Ti₂Pd₂GaSb in I-42d / DFT (r2SCAN) / gap slope with pressure 6.6 meV/GPa / calculated gap slope with log volume -0.88 eV / calculated least direct gap slope with log volume -0.88 eV / hydrostatic bulk modulus 134 GPa
Na2MgHf2S6 in C2/m / DFT (r2SCAN) / gap slope with pressure -50.8 meV/GPa / calculated gap slope with log volume 2.12 eV / calculated least direct gap slope with log volume 1.51 eV / hydrostatic bulk modulus 41.7 GPa
LiYMo₂O₈ in P-1 / DFT (r2SCAN) / gap slope with pressure -46.5 meV/GPa / calculated gap slope with log volume 2.26 eV / calculated least direct gap slope with log volume 2.02 eV / hydrostatic bulk modulus 48.6 GPa
TiAuGa in F-43m / DFT (r2SCAN) / gap slope with pressure 8.2 meV/GPa / calculated gap slope with log volume -1.08 eV / calculated least direct gap slope with log volume -1.47 eV / hydrostatic bulk modulus 132 GPa
CaCoSnO₄ in Imma / r2SCAN+U / gap slope with pressure 14.7 meV/GPa / calculated gap slope with log volume -2.00 eV / calculated least direct gap slope with log volume -2.00 eV / log moment slope with log volume 0.05 / hydrostatic bulk modulus 136 GPa
InPSe₂S₂ in P1 / r2SCAN+rVV10 / gap slope with pressure -81.3 meV/GPa / calculated gap slope with log volume 1.98 eV / calculated least direct gap slope with log volume 0.41 eV / hydrostatic bulk modulus 24.3 GPa
Ba2BiInS5 in Cmc21 / r2SCAN+rVV10 / gap slope with pressure -11.8 meV/GPa / calculated gap slope with log volume 0.54 eV / calculated least direct gap slope with log volume -0.28 eV / hydrostatic bulk modulus 45.2 GPa
AgCuAl₂O₄ in P-6m2 / DFT (r2SCAN) / gap slope with pressure 24.0 meV/GPa / calculated gap slope with log volume -4.23 eV / calculated least direct gap slope with log volume -5.34 eV / hydrostatic bulk modulus 176 GPa
K₂Be₂Si₃O₉ in P2₁/c / DFT (r2SCAN) / gap slope with pressure 61.3 meV/GPa / calculated gap slope with log volume -4.79 eV / calculated least direct gap slope with log volume -4.63 eV / hydrostatic bulk modulus 78.2 GPa
KMnO4 in Pnma / DFT (r2SCAN) / gap slope with pressure -42.4 meV/GPa / calculated gap slope with log volume 0.88 eV / calculated least direct gap slope with log volume 0.94 eV / hydrostatic bulk modulus 20.7 GPa
Ba₂ReO₅ in Pnma / DFT (r2SCAN) / gap slope with pressure -16.2 meV/GPa / calculated gap slope with log volume 1.39 eV / calculated least direct gap slope with log volume 1.39 eV / log moment slope with log volume 0.57 / hydrostatic bulk modulus 86.0 GPa
Mn₂(SO₄)₃ in P2₁/c / r2SCAN+U / gap slope with pressure 3.0 meV/GPa / calculated gap slope with log volume -0.16 eV / calculated least direct gap slope with log volume -1.09 eV / log moment slope with log volume 0.11 / hydrostatic bulk modulus 55.0 GPa
Fe₄P₆ON₁₂ in I-43m / DFT (r2SCAN) / gap slope with pressure -3.1 meV/GPa / calculated gap slope with log volume 0.52 eV / calculated least direct gap slope with log volume 0.27 eV / log moment slope with log volume 0.15 / hydrostatic bulk modulus 167 GPa
Ni₂MnF₆ in P-31m / r2SCAN+U / gap slope with pressure -41.4 meV/GPa / calculated gap slope with log volume 4.16 eV / calculated least direct gap slope with log volume 4.15 eV / log moment slope with log volume 0.08 / hydrostatic bulk modulus 100 GPa
K₂Zn₂Be₂Si₃O₁₁ in Imma / DFT (r2SCAN) / gap slope with pressure 66.0 meV/GPa / calculated gap slope with log volume -6.96 eV / calculated least direct gap slope with log volume -6.96 eV / hydrostatic bulk modulus 106 GPa
C6H16N2O6 in P21 / r2SCAN+rVV10 / gap slope with pressure -13.8 meV/GPa / calculated gap slope with log volume 0.30 eV / calculated least direct gap slope with log volume -0.36 eV / hydrostatic bulk modulus 21.5 GPa
Mn₂ZrF₈·6H₂O in C2/c / r2SCAN+U+rVV10 / gap slope with pressure -94.7 meV/GPa / calculated gap slope with log volume 4.62 eV / calculated least direct gap slope with log volume 4.68 eV / log moment slope with log volume 0.02 / hydrostatic bulk modulus 48.8 GPa
K₂CaV₂O₇ in P-1 / DFT (r2SCAN) / gap slope with pressure -45.0 meV/GPa / calculated gap slope with log volume 1.42 eV / calculated least direct gap slope with log volume 0.98 eV / hydrostatic bulk modulus 31.6 GPa
Cs₃CoCl₇ in P2₁/c / r2SCAN+U+rVV10 / gap slope with pressure 24.6 meV/GPa / calculated gap slope with log volume -0.47 eV / calculated least direct gap slope with log volume -0.73 eV / log moment slope with log volume 0.47 / hydrostatic bulk modulus 19.2 GPa
NbVCo₂Ge₂ in Pm / DFT (r2SCAN) / gap slope with pressure 1.7 meV/GPa / calculated gap slope with log volume -0.34 eV / calculated least direct gap slope with log volume -0.31 eV / hydrostatic bulk modulus 193 GPa
Co₂As₂O₅ in P-1 / r2SCAN+U / gap slope with pressure 12.2 meV/GPa / calculated gap slope with log volume -0.51 eV / calculated least direct gap slope with log volume -0.50 eV / log moment slope with log volume 0.01 / hydrostatic bulk modulus 41.7 GPa
C₁₃H₁₅BrO₃ in P2₁ / r2SCAN+rVV10 / gap slope with pressure -103 meV/GPa / calculated gap slope with log volume 1.03 eV / calculated least direct gap slope with log volume 2.05 eV / hydrostatic bulk modulus 10.0 GPa
MnSc2Se2S2 in Cm / DFT (r2SCAN) / gap slope with pressure -62.2 meV/GPa / calculated gap slope with log volume 3.78 eV / calculated least direct gap slope with log volume 3.78 eV / log moment slope with log volume 0.12 / hydrostatic bulk modulus 60.8 GPa
SrFeO3 in C2221 / r2SCAN+U / gap slope with pressure -35.1 meV/GPa / calculated gap slope with log volume 4.11 eV / calculated least direct gap slope with log volume 3.81 eV / log moment slope with log volume 0.28 / hydrostatic bulk modulus 117 GPa; vs expt.: SrFeO3 (Pm-3m): bulk modulus = 146 GPa